At the PBEsol level, B3N2P (#44) (+1.2% biaxial strain in the (100) plane) (remark: without LO-TO splitting) shows a top optical phonon of 962 cm⁻¹.

At the PET-OMat-S (machine-learned potential) level, In3Pd2 (#164) (remark: without LO-TO splitting) shows a top optical phonon of 169 cm⁻¹.

According to EAM (force field), TaTiW4 (#65) (remark: without LO-TO splitting) has a top optical phonon of 273 cm⁻¹.

According to EAM (force field), MoPd7 (#187) (remark: without LO-TO splitting) has a top optical phonon of 207 cm⁻¹.

According to PET-OMat-S (machine-learned potential), Ga2IrLaRu (#119) (remark: without LO-TO splitting) has a top optical phonon of 254 cm⁻¹.

According to PET-OMat-S (machine-learned potential), GaHf2P (#63) (remark: without LO-TO splitting) has a top optical phonon of 389 cm⁻¹.

According to r2SCAN, AlCTi2 (#166) (remark: without LO-TO splitting) has a top optical phonon of 651 cm⁻¹.

According to r2SCAN, Ag2HgBr2I2 (P1) (-0.75% biaxial strain in the (010) plane) (remark: without LO-TO splitting) has a top optical phonon of 143 cm⁻¹.

When Si0.5Ge0.5 (diamond-type random alloy, Fd-3m) is measured, the highest zone-centre phonon is 490 cm⁻¹ (film, 300 K, Raman scattering). According to GFN1-xTB (tight binding), GeSi (#166) (remark: without LO-TO splitting) has a top optical phonon of 432 cm⁻¹.

According to PBEsol, InPd2Zr (#194) (remark: without LO-TO splitting) has a top optical phonon of 205 cm⁻¹.

According to HSE06, AlBiCdTe (#160) (remark: without LO-TO splitting) has a top optical phonon of 301 cm⁻¹.

At the HSE06 level, VW2CN2 (C2) (remark: without LO-TO splitting) shows a top optical phonon of 750 cm⁻¹.

At the r2SCAN level, CdHg2In3Sb3Se3 (#8) (remark: without LO-TO splitting) shows a top optical phonon of 198 cm⁻¹.

According to AM05, BaLaNO (#160) (remark: without LO-TO splitting) has a top optical phonon of 453 cm⁻¹.

At the r2SCAN level, K2Li4O6U (#164) (remark: has imaginary modes; without LO-TO splitting) shows a top optical phonon of 739 cm⁻¹.

According to SevenNet-0 (machine-learned potential), Al2C2CrNb3 (#156) (remark: without LO-TO splitting) has a top optical phonon of 611 cm⁻¹.

At the HSE06+D3(BJ) level, Bi3Br4S4Sb (#1) (+2.4% biaxial strain in the (100) plane) (remark: without LO-TO splitting) shows a top optical phonon of 335 cm⁻¹.

According to LDA, FePd (#221) (remark: not the ground state; without LO-TO splitting) has a top optical phonon of 192 cm⁻¹.

Experimentally, Li2Mn(SO4)2 (P21/c) has a highest zone-centre phonon of 1171 cm⁻¹ (powder, 295 K, infrared absorption in KBr disc). At the r2SCAN+U level, monoclinic lithium manganese sulfate (remark: without LO-TO splitting) shows a top optical phonon of 1230 cm⁻¹.

At the r2SCAN+rVV10 level, Ag4Cl7Cs (#71) (remark: without LO-TO splitting) shows a top optical phonon of 293 cm⁻¹.

At the PET-OMat-S+D3(BJ) (machine-learned potential) level, Sr4Te3 (R-3m) (at 1.5 GPa) (remark: without LO-TO splitting) shows a top optical phonon of 157 cm⁻¹.

At the r2SCAN+U level, CaV2O(PO4)2 (Pnma) (remark: without LO-TO splitting) shows a top optical phonon of 1227 cm⁻¹.

At the r2SCAN level, C2CrN4Nb4V (#8) (+3% biaxial strain in the (100) plane, other dimensions held) (remark: without LO-TO splitting) shows a top optical phonon of 599 cm⁻¹.

At the r2SCAN level, BBaBrO3Pb (#143) (+2.4% biaxial strain in the (0001) plane) (remark: without LO-TO splitting) shows a top optical phonon of 1194 cm⁻¹.

According to rVV10, I6PtSe2 (#2) (on the lattice of PtSe2Br6) (remark: without LO-TO splitting) has a top optical phonon of 223 cm⁻¹.

According to SevenNet-0 (machine-learned potential), Mn2Fe (C2/m) (remark: without LO-TO splitting) has a top optical phonon of 291 cm⁻¹.

At the HISS level, YHfPdCu (F-43m) (remark: without LO-TO splitting) shows a top optical phonon of 177 cm⁻¹.

According to SevenNet-l3i5 (machine-learned potential), Br6CsRuTl (#216) (remark: without LO-TO splitting) has a top optical phonon of 230 cm⁻¹.

At the r2SCAN+D3(BJ) level, Bi3SbSe2Te4 (#160) (-0.75% uniaxial strain along [1-100]) (remark: without LO-TO splitting) shows a top optical phonon of 176 cm⁻¹.

According to SevenNet-l3i5 (machine-learned potential), BaGeO6Ru (#149) (remark: without LO-TO splitting) has a top optical phonon of 625 cm⁻¹.

According to MACE-MPA-0 (machine-learned potential), Co2MnNi4Pt (#123) (remark: without LO-TO splitting) has a top optical phonon of 232 cm⁻¹.

Experiment gives Ga2O3 (C2/m) a highest zone-centre phonon of 766.2 cm⁻¹ (beta (monoclinic), single crystal, Raman spectroscopy). According to r2SCAN, beta-gallium oxide (remark: without LO-TO splitting) has a top optical phonon of 761 cm⁻¹.